Computed values

At the PET-OMat-S (machine-learned potential) level, rutile SnO2 (space group P42/mnm) (-3% uniaxial strain along [001]) shows a lowest zone-center optical phonon frequency (negative if imaginary) of 99.56 1/cm.
In the lab, SnS2 (P-3m1) shows a highest zone-centre phonon of 339 cm⁻¹ (single crystal, room-temperature far-infrared reflectivity). According to r2SCAN+rVV10, 2H-SnS2 (space group P-3m1) (remark: without LO-TO splitting) has a highest Γ-point phonon frequency of 344 1/cm.
At the DFT (PBEsol) level, TaSiC2 (space group #160) shows an elastic stiffness c13 of 109.3 GPa, an elastic stiffness c33 of 400.0 GPa, an elastic stiffness c44 of 49.86 GPa, a Drude plasma energy ħω_p averaged over directions of 3.868 eV, an intraband plasma energy for polarisation parallel to the basal plane of 3.847 eV and a c-axis Drude plasma frequency of 3.910 eV.
According to r2SCAN+rVV10, AuF3 (space group #178) has a G of 12 GPa and an elastic modulus (E) of 32 GPa.
At the DFT (r2SCAN) level, Hf9Os4Si (space group #194) shows a total magnetic moment per atom of 0.00 Bohr magnetons per atom.
At the DFT (r2SCAN) level, LaPd2Be (space group #63) shows a bulk modulus K of 88 GPa.
At the DFT (PBE) level, PdPtSi (space group #189) shows a G of 50 GPa and an elastic modulus (E) of 137 GPa.
According to DFT (PBEsol), Sr3HfTi2O9 (space group P-3m1) (-3% biaxial strain in the (0001) plane) has an average high-frequency dielectric constant of 5.562, a zero-frequency electronic refractive index (directional average) of 2.358 and a refractive index difference n_e − n_o of 0.031.